Calculated properties

| formula | symmetry | case | functional | remark | computed band gap [eV] | measured |
|---|---|---|---|---|---|---|
| TaNbO2I4 | Cm | - | DFT-HSE06 | - | 1.61 | - |
| AlW2Ti | P4/mmm, #123 | - | DFT-PBEsol | - | 0.00 | - |
| LaAsS | Pnma, #62 | - | r2SCAN+D4 | - | 0.00 | - |
| Rb2Ge2Se5 | C2/c, #15 | - | r2SCAN+rVV10 | - | 1.99 | - |
| brookite TiO2 | Pbca | - | DFT-r2SCAN | - | 2.74 | band gap = 3.2 eV (brookite, approximate) |
| Cd2GeO4 | Cmcm | - | DFT-r2SCAN | - | 1.52 | Cd2GeO4 (amorphous): optical gap = 3.4 eV |
| cubic perovskite cesium cadmium tribromide | Pm-3m, #221 | - | LDA (VWN) | - | 0.53 | CsCdBr3 (P63/mmc): optical gap = 4.1 eV (experimental value quoted from earlier work) |
| Tm2TeS2 | Immm, #71 | - | DFT-r2SCAN | 4f levels left out | 2.13 | - |
| elpasolite YNaCs2Br6 | - | - | DFT-HSE06 | - | 5.45 | - |
| Ga6Cu3AgO9 | P21/m, #11 | - | DFT-r2SCAN | - | 0.00 | - |
| SnTiO4 | Pc, #7 | - | DFT-r2SCAN | - | 2.60 | - |
| CaICl2 | P2/m, #10 | - | r2SCAN+rVV10 | - | 0.69 | - |
| TmScTeS2 | Imm2 | - | DFT-HSE06 | 4f levels left out | 2.04 | - |
| rutile magnesium difluoride | - | - | GLLB-SC | - | 12.69 | optical gap = 11.8 eV (single crystal) |
| rock-salt strontium monotelluride | Fm-3m, #225 | uniaxial strain ∥ [001]: -2% | HSE06@PBE | - | 2.33 | unstrained SrTe (Fm-3m): smallest direct gap = 3.6 eV (optical spectroscopy) |
| AlGaN2 | R3m, #160 | - | vdW-DF-cx | - | 2.70 | - |